First-principles data

Crystal	Space group	System	lab value	Functional	Remark	Result
Mo2PaCaO8	I-4, tetragonal	-	-	r2SCAN+U	-	computed direct band gap 1.08 eV; computed band gap with SOC 0.93 eV
VCuRb2S4	Fddd, orthorhombic	on the r2SCAN+rVV10 structure	-	HISS	-	computed direct band gap 2.92 eV
CdMg2As2	Ibca, orthorhombic	-	-	HSE06	-	computed direct band gap 1.42 eV
rock-salt NaBr	Fm-3m, cubic	-	band gap = 7.5 eV (rock-salt, approximate), band gap = 7.5 eV (NaCl structure, approximate value)	HSE06	-	computed direct band gap 5.50 eV; computed band gap with SOC 5.31 eV; computed direct gap E_g,dir with spin-orbit coupling included 5.31 eV
Rb5P3O10	C2/c, monoclinic	-	-	r2SCAN	-	computed direct band gap 4.83 eV
RbSb	P212121	-	band gap = 0.88 eV	B3LYP	-	computed direct band gap 1.41 eV
ScSbO4	Cmmm, orthorhombic	-	-	r2SCAN	-	computed direct band gap 2.35 eV
BaSbTe3	P212121, orthorhombic	-	-	HSE06	-	computed direct band gap 0.84 eV; computed band gap with SOC 0.55 eV
Tl2PbFeBr6	P-1	-	-	HSE06	-	computed direct band gap 3.50 eV; computed band gap with SOC 3.22 eV
Ag3SbS4	Pmn21, orthorhombic	-	-	HSE06	-	computed direct band gap 1.19 eV; computed band gap with SOC 1.18 eV
K3Cu2PdF9	P4/mmm	-	-	HSE06	-	computed direct band gap 3.26 eV
NaTa2Si2O8(PO4)	Cc	-	-	r2SCAN	-	computed direct band gap 4.48 eV; computed band gap with SOC 4.39 eV
Ga2Mg2Te2S3	P-3m1, trigonal	-	-	GW (G0W0 from r2SCAN)	-	computed direct band gap 3.32 eV; quasiparticle weight at the valence band maximum 0.78; renormalisation factor Z at the conduction-band minimum 0.80; computed band gap with SOC 2.24 eV; computed direct gap E_g,dir with spin-orbit coupling included 3.07 eV
YRbP2O7	P21/c, monoclinic	-	-	r2SCAN	-	computed direct band gap 5.86 eV
Cs2Ag2TiS4	P42/mcm	on the r2SCAN+rVV10 structure	-	HISS	-	computed direct band gap 3.26 eV
TiCaRbCl6	C2/c, monoclinic	-	-	r2SCAN+U+rVV10	-	computed direct band gap 1.80 eV
ZrNd2Rb2Se6	C2/m, monoclinic	-	-	HSE06	4f levels left out	computed direct band gap 2.60 eV
GaTbF4	Cm, monoclinic	-	-	HSE06	4f levels left out	computed direct band gap 3.83 eV
K2Sb4O11	C2/m, monoclinic	-	-	r2SCANh	-	computed direct band gap 3.89 eV; computed band gap with SOC 3.84 eV; density 4.69 g/cm^3; energy above the lowest-energy combination of other phases 1 meV/atom
TiPtS4	C2/m, monoclinic	-	-	HSE06	-	computed direct band gap 1.27 eV; computed band gap with SOC 1.17 eV; computed direct gap E_g,dir with spin-orbit coupling included 1.25 eV
orthorhombic LaGaO3	Pnma	-	band gap = 4.4 eV, density = 7.208 g/cm³ (perovskite, from unit-cell volume)	HSE06	-	computed direct band gap 5.56 eV; density 7.23 g/cm^3; energy above the lowest-energy combination of other phases 14 meV/atom
TcHICl6	P1, triclinic	-	-	HSE06	-	computed direct band gap 2.53 eV
VOF3	Cmc21, orthorhombic	-	-	r2SCAN+rVV10	-	computed direct band gap 3.66 eV
RuInBa2O6	P-3m1, trigonal	-	-	HSE06	-	computed direct band gap 2.66 eV